Simulation summary

DFT-r2SCAN predicts that Al2CaPt2 (space group P4/nmm) has an energy above hull (E_hull) of 6 meV per atom, a cohesive energy (E_coh) of 5.23 eV/atom, a N(EF) of 0.48 per eV per atom, a γ_band of 5.70 mJ/(mol K²), a crystal density of 8.71 g/cm^3 and a formation energy with SOC of -1.085 eV/atom. DFT-r2SCAN gives Cu5Mg6Rh (space group Cmmm) an energy above hull (E_hull) of 63 meV per atom, a cohesive energy (E_coh) of 3.07 eV/atom, a N(EF) of 0.34 per eV per atom, a γ_band of 9.5 mJ/(mol K²) and a crystal density of 5.19 g/cm^3. DFT-r2SCAN predicts that Ba2AuScO4 (space group P4/mmm) has a S_vib at 50 K of 29.6 J/(mol K), a S_vib at 100 K of 83.2 J/(mol K), a S_vib at 200 K of 170.4 J/(mol K), a S_vib at 298 K of 235.2 J/(mol K), a S_vib at 600 K of 362.4 J/(mol K) and a S_vib at 1000 K of 461.6 J/(mol K). r²SCAN+rVV10 predicts that Ga2Se2Te2Zn (space group P1) has a S_vib at 50 K of 39.9 J/(mol K), a S_vib at 100 K of 105.0 J/(mol K), a S_vib at 200 K of 203.7 J/(mol K), a S_vib at 298 K of 268.1 J/(mol K), a S_vib at 600 K of 387.1 J/(mol K) and a S_vib at 1000 K of 476.0 J/(mol K). DFT-r2SCAN predicts that Ag3F14Zr2 (space group P-1) has a S_vib at 50 K of 65 J/(mol K), a S_vib at 100 K of 180 J/(mol K), a S_vib at 200 K of 384 J/(mol K), a S_vib at 298 K of 538 J/(mol K), a S_vib at 600 K of 842 J/(mol K) and a S_vib at 1000 K of 1077 J/(mol K). DFT-PBEsol predicts that Te (space group P3121) has a lowest optical-branch frequency at the BZ center (negative for an imaginary mode) of 80.20 cm^-1, a linear CTE α_avg (300 K) of 13.91 ppm/K, a basal-plane linear expansion coefficient α⊥ at room temperature of 18.68 ppm/K, a Grüneisen constant γ at room temperature of 1.091, a heat capacity at constant pressure (300 K) of 24.86 J/(mol K) and a S(298.15 K) of 48.80 J/(mol K). Experimentally, it has a linear thermal expansion coefficient of 16.75 10⁻⁶/K (hexagonal, 293 K), a linear thermal expansion coefficient of 27 10⁻⁶/K (in the basal plane, 293 to 333 K), a Grüneisen parameter of 1.28 (thermodynamic), a heat capacity of 25.7 J/(mol K) (298.15 K, evaluated compilation) and a standard entropy of 11.88 cal/(mol K) (hexagonal). PBEsol+DMFT gives HfRh6Ti (space group P4/mmm) an electronic specific heat coefficient of 18.800 mJ/(mol K²). DFT-r2SCAN predicts that Ga3VZr4 (space group I4/mcm) has an energy above hull (E_hull) of 23 meV per atom, a cohesive energy (E_coh) of 5.04 eV/atom, a N(EF) of 0.55 per eV per atom, a γ_band of 10.48 mJ/(mol K²) and a crystal density of 6.85 g/cm^3. PBEsol+DMFT gives CCoMnSi2Y2 (space group Cm) (uniaxial strain ∥ [001]: -3%) an electronic specific heat coefficient of 6.461 mJ/(mol K²). DFT-r2SCAN gives B2CuO6Pb2 (space group P21/c) a S_vib at 50 K of 33 J/(mol K), a S_vib at 100 K of 85 J/(mol K), a S_vib at 200 K of 175 J/(mol K), a S_vib at 298 K of 244 J/(mol K), a S_vib at 600 K of 396 J/(mol K) and a S_vib at 1000 K of 525 J/(mol K). DFT-r2SCAN gives Li2O (space group P42/mnm) a CV,m at 50 K of 2.7 J/(mol K), a CV,m at 100 K of 13.2 J/(mol K), a CV,m at 200 K of 37.5 J/(mol K), a CV,m at 298 K of 52.2 J/(mol K), a CV,m at 600 K of 67.8 J/(mol K) and a CV,m at 1000 K of 72.3 J/(mol K). In experiments on Li2O (Fm-3m), the heat capacity is 54.1 J/(mol K) (298 K). DFT-r2SCAN gives BaCu2Zn3 (space group Cmcm) an energy above hull (E_hull) of 0.0 meV per atom, a cohesive energy (E_coh) of 2.56 eV/atom, a N(EF) of 0.48 per eV per atom, a γ_band of 6.72 mJ/(mol K²) and a crystal density of 6.89 g/cm^3. PBEsol+DMFT gives Pd6NiAl2 (space group Fmmm) an electronic specific heat coefficient of 21.933 mJ/(mol K²). PBEsol+DMFT predicts that FeNb6Sb2 (space group P-62m) has an electronic specific heat coefficient of 19.143 mJ/(mol K²). r²SCAN+rVV10 predicts that Ba2AuSb (space group P4/mmm) has an energy above hull (E_hull) of 111 meV per atom, a cohesive energy (E_coh) of 3.77 eV/atom, a N(EF) of 0.31 per eV per atom, a γ_band of 2.88 mJ/(mol K²), a crystal density of 7.13 g/cm^3 and a formation energy with SOC of -0.989 eV/atom. DFT-r2SCAN predicts that half-Heusler AuMgSn has a CV,m at 50 K of 29.7 J/(mol K), a CV,m at 100 K of 54.0 J/(mol K), a CV,m at 200 K of 68.1 J/(mol K), a CV,m at 298 K of 71.7 J/(mol K), a CV,m at 600 K of 74.1 J/(mol K) and a CV,m at 1000 K of 74.4 J/(mol K).